{"formula": "F-43m AlP(111)A on P63mc PbI2(0001) [4H polytype]", "xc": "r²SCAN+rVV10 with HSE06 band edges", "E_v(AlP) - E_v(PbI2) [eV]": -0.573, "E_c(AlP) - E_c(PbI2) [eV]": -0.506}
{"formula": "Th3Bi4", "sg": "I-43d", "xc": "r²SCAN+rVV10", "vibrational Helmholtz energy A_vib at 50 K [meV per atom]": 14, "vibrational Helmholtz energy A_vib at 100 K [meV per atom]": 6, "vibrational Helmholtz energy A_vib at 200 K [meV per atom]": -27, "vibrational Helmholtz energy A_vib at 298 K [meV per atom]": -72, "vibrational Helmholtz energy A_vib at 600 K [meV per atom]": -253, "vibrational Helmholtz energy A_vib at 1000 K [meV per atom]": -555}
{"formula": "Ti3Sn", "sg": "Pm-3m", "xc": "r2SCAN", "bulk modulus K [GPa]": 109}
{"formula": "BiMgF5", "sg": "Immm", "xc": "r²SCAN shifted to the HSE06 gap + spin-orbit coupling", "energy at which direct absorption first reaches 1 per micrometre [eV]": 4.88, "calculated optical absorption onset relative to E_g [eV]": 0.55, "energy at which direct absorption first reaches 10 per micrometre [eV]": 5.45, "α_dir(589 nm) [per μm]": 0.00, "photovoltaic efficiency limit of a 0.5 μm film from direct optical transitions [%]": 0.0}
{"formula": "SrFeZr2N4", "sg": "Cmcm", "xc": "r2SCAN", "total magnetic moment per atom [μ_B/atom]": 0.0}
{"formula": "Ta2Nb2Mn", "sg": "I4/mmm", "xc": "r2SCAN", "density of states at the Fermi level with spin-orbit coupling [per eV per atom]": 0.76, "cohesion energy calculated with SO coupling [eV atom⁻¹]": 6.20}
{"formula": "WTi3S7Te", "sg": "Pm", "xc": "LDA", "N(E) within ~0.4 eV of E_F [states/eV per atom]": 0.586}
{"formula": "rutile niobium(IV) oxide", "case": "pressurized to 2.5 GPa", "xc": "r2SCAN", "average volume per atom [A^3/atom]": 12, "experimental value": "NbO2 (I41/a) at ambient pressure: volume = 11.68 Å³/atom (diffraction)"}